LuNi2 Laves phase (Fd-3m); DFT (r2SCAN); volume per atom: 14 Å^3/atom; vs experiment: volume = 14.69 Å³/atom (diffraction)
tetragonal La1 Pt2 Zr2 (I4/mmm); DFT (r2SCAN); volume per atom: 24 Å^3/atom
rhombohedral In3 Se2 (R-3m); r2SCAN+rVV10; volume per atom: 26 Å^3/atom
rhombohedral Bi3 In1 Se6 (R3m); GFN1-xTB (tight binding); volume per atom: 26 Å^3/atom
FeSi2 (P4/mmm), +2% uniaxial strain along [001]; HSEsol; volume per atom: 12 Å^3/atom; vs experiment: unstrained FeSi2 (P4/mmm): volume = 12.88 Å³/atom (diffraction)
rhombohedral Ru3 Si4 W1 (R3); SevenNet-l3i5 (machine-learned potential); volume per atom: 14 Å^3/atom
monoclinic Cu3 Hf2 In6 La1 (C2/m); SOGGA; volume per atom: 20 Å^3/atom
monoclinic Cr1 Pt1 Se4 (C2/m); r2SCAN+rVV10; volume per atom: 21 Å^3/atom
rhombohedral As1 Br1 Mo6 Te6 (R-3); r2SCAN+rVV10; volume per atom: 25 Å^3/atom
Mn2AuN (P63/mmc); DFT (r2SCAN); volume per atom: 13 Å^3/atom
tetragonal Au1 F4 Sc1 (P4/mmm); SevenNet-0 (machine-learned potential); volume per atom: 14 Å^3/atom
cubic Laves phase UMn2; DFT (r2SCAN) (remark: doubtful); volume per atom: 16 Å^3/atom; vs experiment: volume = 15.36 Å³/atom (diffraction)
orthorhombic Ag1 Ba1 Se3 Y1 (Cmcm); PET-OMAD-S (machine-learned potential); volume per atom: 26 Å^3/atom; vs experiment: volume = 26.36 Å³/atom (diffraction)
hexagonal Al1 Au1 Ge2 V4 (P-6m2); DFT-PBEsol; volume per atom: 14 Å^3/atom
triclinic Cr2 Ir2 Ni5 (P-1); DFT (r2SCAN); volume per atom: 12 Å^3/atom
monoclinic Pb1 S3 Se1 Sn2 Zn1 (Cm); r2SCAN+rVV10+SOC; volume per atom: 25 Å^3/atom
scheelite-type zirconium germanate, biaxially strained by +1.5% in the (001) plane; DFT (r2SCAN); volume per atom: 11 Å^3/atom; vs experiment: unstrained ZrGeO4 (I41/a): volume = 10.41 Å³/atom (diffraction)
orthorhombic B1 Be1 Fe1 (Cmcm); DFT (r2SCAN); volume per atom: 8 Å^3/atom
monoclinic Ga1 O5 Pb1 Pu1 (C2/c); r2SCAN+U; volume per atom: 15 Å^3/atom
rhombohedral Hf1 Mn2 (R-3m); DFT (r2SCAN); volume per atom: 16 Å^3/atom; vs experiment: Hf1 Mn2 (P63/mmc): volume = 14.79 Å³/atom (diffraction)
hexagonal Cs1 O2 Sc1 (P63/mmc); DFT (r2SCAN); volume per atom: 16 Å^3/atom
rhombohedral F6 Fe1 Pd1 (R-3); DFT (r2SCAN); volume per atom: 12 Å^3/atom
triclinic C16H14N4O2S (P-1); r2SCAN+rVV10; volume per atom: 9 Å^3/atom
monoclinic Li2 S2 Se1 U1 (C2/m); DFT (r2SCAN); volume per atom: 21 Å^3/atom